Computed values

We ran r²SCAN+rVV10 on V₂CdO₆ (space group Cm, monoclinic) and found that its theoretical band gap Eg is 2.81 eV.

We ran DFT (PBE) on a free-standing 2D crystal of ordered GeS₀.₅Se₁.₅ (on the lattice of Sn2SSe3) and found that its theoretical band gap Eg is 0.25 eV.

When CuYOS (space group P4/nmm, tetragonal) is calculated with r²SCAN+rVV10, the theoretical band gap Eg is 1.99 eV.

We ran HSE06@PBE on PdBrCl (space group Cc, monoclinic) (1 + 1 superlattice) and found that its theoretical band gap Eg is 1.96 eV.

When TiYO₃Br (space group C2/m, monoclinic) is calculated with HSE06 hybrid DFT, the theoretical band gap Eg is 4.35 eV.

When ScPSe (space group P4/nmm, tetragonal) is calculated with HSE06 hybrid DFT, the theoretical band gap Eg is 0.00 eV.

When CdBi₂O₄ (space group C2/m, monoclinic) is calculated with HSE06 hybrid DFT, the theoretical band gap Eg is 3.51 eV.

When GaSc₂N₃ (space group I4/mmm, tetragonal) is calculated with DFT (PBE), the theoretical band gap Eg is 0.40 eV.

When antifluorite Na₂O (at 10 GPa) is calculated with HSE06@PBE, the theoretical band gap Eg is 4.16 eV.

We ran HSE06 hybrid DFT on Ti4MnBi2 (space group I4/mcm) and found that its theoretical band gap Eg is 0.00 eV. Measurements on it find a band gap of 0 eV (a metal, no gap).

We ran PBE+D3(BJ) on ordered GaTe₀.₂₅Se₀.₇₅ (space group P3m1, trigonal) and found that its theoretical band gap Eg is 0.45 eV.

We ran r2SCAN meta-GGA on Li2MgSi (space group P63mc) and found that its theoretical band gap Eg is 0.00 eV.

When Be₂BO₃HF₂ (space group C2, monoclinic) is calculated with HSE06 hybrid DFT, the theoretical band gap Eg is 8.32 eV.

When ZnS (space group P4₂/mnm, tetragonal) is calculated with HSE06 hybrid DFT, the theoretical band gap Eg is 3.42 eV. In experiments on ZnS (zincblende, F-43m), the band gap is 3.7 eV (300 K).

When Ga₂SrSi (space group Cmcm, orthorhombic) is calculated with r²SCAN+rVV10, the theoretical band gap Eg is 0.00 eV.

We ran HSE06@PBE on CsSrCl3 (space group Pm-3m) (on the lattice of CsCdCl3) and found that its theoretical band gap Eg is 7.03 eV.

We ran r²SCAN+rVV10 on Bi₂MgSrCs₂ (space group Pmc2₁, orthorhombic) and found that its theoretical band gap Eg is 0.64 eV.

We ran non-SCC DFTB (tight binding) on BN (space group F-43m) (at 20 GPa) and found that its theoretical band gap Eg is 9.47 eV. Measurements on BN (cubic (zincblende), F-43m) at ambient pressure find a band gap of 6.0 eV (indirect).

We ran DFT (PBEsol) on ordered Ge₀.₂₅Si₀.₇₅ (space group P4̄m2, tetragonal) (+1.2% biaxial strain in the (110) plane) (remark: doubtful: the gap is so narrow that the bands may be crossed or inverted) and found that its theoretical band gap Eg is 0.14 eV.

When Ba2HfS4 (space group I4/mmm) is calculated with G0W0 with spin-orbit coupling, the theoretical band gap Eg is 2.05 eV.

When CuNiCoMo (space group I4̄m2, tetragonal) is calculated with revPBE, the theoretical band gap Eg is 0.00 eV.

We ran HSE06 hybrid DFT on Os₂Ca₂O₇ (space group Fd3̄m, cubic) and found that its theoretical band gap Eg is 1.71 eV. In experiments on Os2Ca2O7 (weberite, orthorhombic, Imma), the band gap is 0.24 eV (20 K, optical reflectance).

We ran DFT (PBEsol) on Ag3Sb (space group Pmmn) (+2% biaxial strain in the (010) plane) and found that its theoretical band gap Eg is 0.00 eV. In experiments on unstrained Ag3Sb (phase not stated), the band gap is 0 eV (metallic, no gap).

When AlH3 (space group R-3c) is calculated with GW (G0W0 from PBE), the theoretical band gap Eg is 4.50 eV. In the lab, AlH3 (R-3c) shows an optical gap of 3.72 eV (powder, UV-vis diffuse reflectance absorption edge).

We ran r2SCAN meta-GGA on Zn₂Mg₄Sr₃N₆ (space group P3̄m1, trigonal) and found that its theoretical band gap Eg is 1.58 eV.

When zircon-type LuVO4 (space group I41/amd) is calculated with DFT (PBE), the theoretical band gap Eg is 2.92 eV. As measured, LuVO4 (I41/amd) has a band gap of 3.87 eV (luminescence excitation spectra).

We ran HSE06 hybrid DFT on ThTeF₂ (space group Cmcm, orthorhombic) and found that its theoretical band gap Eg is 2.58 eV.

We ran HSE06 hybrid DFT on CaGa2Br5Cl (space group P1) and found that its theoretical band gap Eg is 4.17 eV.

We ran r2SCAN meta-GGA on Pb₂K₂S₃ (space group R32, rhombohedral) and found that its theoretical band gap Eg is 1.75 eV.

When Li2InGaS4 (space group Pc) is calculated with HSE06 hybrid DFT, the theoretical band gap Eg is 3.73 eV.

We ran DFT-LDA on ReW₃S₈ (space group Pmm2, orthorhombic) (-2.4% uniaxial strain along [001]) and found that its theoretical band gap Eg is 0.00 eV.

We ran HSE06 hybrid DFT on SnLiBr₃ (space group Cm, monoclinic) and found that its theoretical band gap Eg is 3.15 eV.